First-principles data

zinc-blende GaP (F-43m), Zn on Ga's site next to a vacancy of P; r²SCAN; metastable transition level ε(2+/1+) measured from the VBM: 0.26 eV; metastable transition level ε(1+/0) measured from the VBM: 0.08 eV
Nd1 O1 P1 Zn1 (R-3m, no. 166); r²SCAN; heat of formation: -2.03 eV per atom
Ag2 Ca2 Se6 U1 (C2/m, no. 12); r2SCAN+rVV10; shortest Ag–Se distance: 2.59 Å; shortest U–Se distance: 2.71 Å; shortest Ca–Se distance: 2.91 Å
Ta2 W1 (Cmcm, no. 63); mBEEF (remark: doubtful: it includes the strain energy of another functional's geometry); heat of formation: -0.06 eV per atom
Cs1 Cu1 F5 Pd1 (Imma, no. 74); r2SCAN shifted to the HSE06 gap; calculated absorption onset energy minus bandgap: 0.09 eV; E_onset (direct absorption, α = 10/μm): 3.88 eV; direct-transition absorption coefficient α(589 nm): 0.00 per μm; ideal solar cell efficiency η (thickness L = 0.5 μm, direct absorption): 6.6 %
Eu2H3I (P-3m1); SevenNet-l3i5 (machine-learned potential); single-crystal elastic constant C44: 19.36 GPa; Poisson's ratio from the Hill-averaged bulk and shear moduli: 0.291; longitudinal wave velocity of the polycrystalline aggregate: 3.210 km/s; transverse sound velocity vt of the polycrystalline aggregate: 1.741 km/s; Debye temperature from elastic constants: 217.5 K
Ca6 O2 Sb3 (I4/mmm, no. 139); r2SCAN+rVV10; mean net atomic charge of Ca from Bader analysis: 1.43 e; mean net atomic charge of Sb from Bader analysis: -1.85 e; mean net atomic charge of O from Bader analysis: -1.52 e
Cs3 H6 K1 Tl2 (P-3m1, no. 164); r2SCAN+rVV10; mean atomic volume: 24.6 Å³/atom
HfNiGe (F-43m); r²SCAN; ν of the strongest IR band: 246 1/cm; highest infrared intensity among the vibrational modes: 735 km/mol; summed IR intensity ΣI_IR: 769 km/mol; frequency of the highest polar LO mode: 274 1/cm
Au1 Cu4 La2 Sn3 (P-4m2, no. 115); r²SCAN; optical dielectric constant (real part, 633 nm): -1.6; ε″(633 nm): 16
Ba1 Dy1 Fe2 O5 (Pmma, no. 51); r2SCAN+U; stiffness matrix element C11: 245 GPa; stiffness matrix element C12: 163 GPa; stiffness matrix element C13: 70.1 GPa; stiffness matrix element C22: 266 GPa; stiffness matrix element C23: 72.6 GPa; stiffness matrix element C33: 201 GPa
Pd3GeAs (Pmc21); r²SCAN; average Bader volume per Pd atom: 17.6 Å3; average Bader volume per Ge atom: 15.1 Å3; average Bader volume per As atom: 20.5 Å3
RhCu5 (P2/m); LDA; mean atomic volume: 11.3 Å³/atom
Cd3 Mg1 S3 Se1 (P3m1, no. 156); GGA-PBEsol; calculated E_gap: 1.00 eV
Au8 Cu2 Mn1 (C2/m, no. 12), +0.75% (100) biaxial strain; GGA-PBEsol; lattice constant a: 14.06 Å; unit cell dimension b: 4.067 Å; c lattice constant: 6.431 Å; theoretical density: 16.75 g/cc; average nearest-neighbor distance: 2.705 Å; shortest center-to-vertex distance in the Au coordination polyhedron: 2.673 Å
Se2 Ta1 (R-3m, no. 166); r2SCAN+D3(BJ) (remark: without LO-TO splitting); highest-frequency Γ mode without LO–TO splitting: 269 1/cm
La2Zn2In (P4/mbm), neutral In vacancy, 30-atom cell; WC; DOS within ~0.4 eV of EF: 0.864 states/eV per atom
VMoPt4 (P4/mmm); r²SCAN; quadrupole asymmetry parameter for vanadium: 0.00
zeta′-Au5Sn; r²SCAN; closest Au–Au contact distance: 2.92 Å; shortest Au–Sn distance: 2.96 Å
Ca2 Ge1 S4 (Pnma, no. 62), temp. 300 K; r2SCAN+rVV10; median free path ℓ of the phonons that carry heat: 42 nm; median speed of heat-carrying phonons: 2.3 km/s; median phonon lifetime (heat-carrying modes): 16 ps
Ru3 Si2 Y1 (10-10) (P6/mmm, no. 191), Si-terminated, with 2 Ru beneath; r²SCAN; work function Φ: 4.94 eV
Au1 Co8 (I4/mmm, no. 139); r²SCAN; magnetic polarization J: 1.66 T; spin polarisation at the Fermi level: -62 %
Ba2YCu3O7 (Pmmm); r²SCAN; heat of formation: -2.06 eV per atom; vs lab value: formation enthalpy = -2660 kJ/mol, or -2.12 eV/atom (solution calorimetry)
pyrite-type PdSe2 (010), 15.0-Å-thick slab; GGA-PBEsol; average nearest-neighbor distance: 2.466 Å; film thickness (nucleus to nucleus): 13.98 Å; minimum distance between any two atoms: 2.402 Å
Bi1 C1 O3 (R-3m, no. 166), two-dimensional (2D) nanosheet, thickness of 2 layers; r2SCAN+D3(BJ); energy of cleavage: 0.42 J m-2
In1 Ni4 Sb3 Sr2 (P-4m2, no. 115); r²SCAN; main component Vzz of the EFG tensor at Sr: 1.67 ×10²¹ V/m²; quadrupole asymmetry parameter for strontium: 0.96; Sr quadrupolar coupling constant CQ (absolute value): 12.3 MHz; highest-frequency Sr NQR line: 1.89 MHz; main component Vzz of the EFG tensor at In: -9.54 ×10²¹ V/m²; quadrupole asymmetry parameter for indium: 0.00
Cr3 Ir12 V1 (P4/mmm, no. 123); r²SCAN; magnetic polarization J: 0.23 T; spin polarisation at the Fermi level: 44 %
Al2 La2 Pd3 Pt1 (P3m1, no. 156); r²SCAN; shortest Pt–Al distance: 2.60 Å; shortest Pd–Al distance: 2.61 Å; shortest La–Pd distance: 3.09 Å; shortest La–Pt distance: 3.10 Å
Ba1 Ir1 Sr4 (C2/c, no. 15); r²SCAN; mean atomic volume: 50.0 Å³/atom
VRu2Mg (Fm-3m), at 10 GPa; HISS+SOC; lowest optical phonon frequency at Γ (imaginary shown as negative): 182.9 1/cm
C12H19NO6 (P21, no. 4); HSE; calculated E_gap: 5.09 eV
Ag1 Al1 Cd2 Se4 (I-42m, no. 121); PBEsol, with HSE06's band energies; ρ_acoustic/ρ_total for holes, to the nearest 5%: 5 %; momentum relaxation time τm for holes: 16 fs; c-axis hole mobility (tetragonal, trigonal or hexagonal crystal): 36 cm²/Vs; mobility of holes along the most favourable axis, computed using full matrix elements: 36 cm²/Vs; p-type Seebeck coefficient magnitude predicted by that model for 10¹⁸ carriers/cm³: 500 μV K⁻¹; hole density-of-states effective mass (HSE06 bands): 1.61 m0